First-principles data

Compound  Symmetry  Case  Theory  Result  experimental value
B2 RuTi  -  -0.5% (001) biaxial strain  PBE+rVV10L  cell volume per atom 14.4 Å3/atom  unstrained RuTi (Pm-3m): volume 14.47 Å³/atom (diffraction)
Hg3In2Se5I2  P1  -  r²SCAN+rVV10  hole effective mass in the heaviest direction 1.64 m_e; separation ΔE between the top valence band and the next lower band at the hole band edge 0.06 eV; smallest splitting between the lowest and next conduction bands near the conduction band minimum 1.96 eV; minimum energy spacing between the highest and second-highest valence bands near the band edge 0.00 eV; magnitude of the exchange splitting of the conduction band edge 0.00 eV; absolute VBM offset between spin channels 0.00 eV  -
RuReO6  R-3  -  r²SCAN  theoretical density 6.41 g/cc; formation energy with respect to competing phases 57 meV atom⁻¹; E_coh 5.18 eV/atom; Fermi-level density of states 0.14 per eV per atom  -
orthorhombic LuCdO₄B  Pnma, No. 62  hydrogen at an interstitial site  the study of a defect (r²SCAN, against HSE06's band edges)  E_f(defect) at EF = (EV + EC)/2 for the most favorable chemical potentials 0.46 eV  -
Mn5O9  P2/m  -  r²SCAN+U  maximum on-site magnetic moment 3.19 μ_B; μ_0M_s 0.00 T; energy advantage of parallel spin alignment over the best alternative arrangement -22 meV per magnetic atom  -
monoclinic PtSnS₂Se₂  C2/m, No. 12  nanosheet, layer number N = 1  PBE+D3(BJ)  energy of cleavage 0.37 J/m^2  -
hexagonal AcCl₃ (actinium chloride)  P6₃/m, No. 176  -  r²SCAN+rVV10  theoretical density 4.84 g/cc; formation energy with respect to competing phases -1471 meV atom⁻¹; E_coh 4.91 eV/atom  density 4.81 g/cm³
tetragonal VLiN₂  I4̄2d, No. 122  -  r²SCAN  formation energy -1.00 eV/atom  -
rhombohedral Si₃Br₇  R3̄, No. 148  -  r²SCAN+D4  theoretical density 3.47 g/cc; formation energy with respect to competing phases 202 meV atom⁻¹  -
NbSiAs  P4/nmm  -3.6% biaxial strain in the (001) plane  PBEsol  bulk resistivity × MFP, c direction 68.70 10⁻¹⁶ Ω m²; strain energy 51.07 meV atom⁻¹; mean in-plane stress σ∥ (positive = tensile) -15.16 GPa  -
tetragonal ordered InAs₀.₅P₀.₅  P4̄m2, No. 115  -  r²SCAN  theoretical density 5.14 g/cc; formation energy with respect to competing phases 6 meV atom⁻¹; E_coh 3.14 eV/atom  -
CsLi2BN2  I4/mmm  -  PBEsol  cell volume per atom 13.3 Å3/atom  -